[DFT (r2SCAN)] Sc4AlC2Bi in P-6m2: C11 = 193 GPa, C12 = 63.3 GPa, C13 = 40.4 GPa, C33 = 183 GPa, C44 = 50.7 GPa
[DFT-PBE] D022 TaPd3 in I4/mmm: formation enthalpy = -0.49 eV per atom; vs expt.: formation enthalpy = -144.4 kJ/mol, or -0.3742 eV/atom (direct synthesis calorimetry at 1473 K)
[DFT (r2SCAN)] CdZnSeS in R3m: Eg (r2SCAN, no SOC) = 1.11 eV; vs expt.: Cd0.5Zn0.5S0.5Se0.5 (wurtzite, P63mc): band gap = 2.45 eV (film, 300 K, optical transmission)
[DFT-PBEsol] Fe2Co3Si in P-3m1: atomic volume = 10.8 Å³/atom
[DFT (r2SCAN)] Ba8Sb in I4/mmm: D(EF) = 0.74 per eV per atom
[r2SCAN+rVV10] Pmn21 Cu2MgSiSe4(010) on P63mc ZnS(10-10) [4H polytype]: work of separation W_sep = 0.51 J/m2, shortest interatomic distance across the interface = 2.27 angstrom, interface dipole barrier = -0.24 eV
[r2SCAN+rVV10] rock salt ZrC: ρ = 6.59 g cm⁻³, decomposition energy ΔEd (compound minus competing phases) = -70 meV atom⁻¹, crystal binding energy relative to isolated atoms = 7.88 eV per atom, density of states at the Fermi energy = 0.13 per eV per atom; vs expt.: density = 6.73 g/cm³ (cubic, 293 K), cohesive energy = 360 kcal/mol
[SOGGA] ZrSc7As4 in I-42m: formation enthalpy = -1.02 eV per atom
[DFT (r2SCAN)] PtSnO4 in Cmmm: E above hull = 27 meV atom⁻¹, crystal binding energy relative to isolated atoms = 4.60 eV per atom, ρ = 9.09 g cm⁻³, formation enthalpy with spin-orbit coupling = -1.235 eV per atom
[DFT (r2SCAN)] Nb5Pd4Au in P4/mmm: number of 4d electrons per niobium atom in filled states = 4.2, DOS-weighted average of E − EF over occupied Nb 4d states = -2.19 eV, number of 4d electrons per palladium atom in filled states = 9.1, DOS-weighted average of E − EF over occupied Pd 4d states = -3.71 eV, number of 5d electrons per gold atom in filled states = 9.5, DOS-weighted average of E − EF over occupied Au 5d states = -5.42 eV
[DFT (r2SCAN)] Sr8MgPt2 in C2/m: maximum ρλ over the transport axes = 38.3 ×10⁻¹⁶ Ω m²
[hybrid DFT (HSE06)] FeB4O7 in P21/m: maximum magnitude of the atomic-sphere moment μ(Fe) = 3.46 Bohr magnetons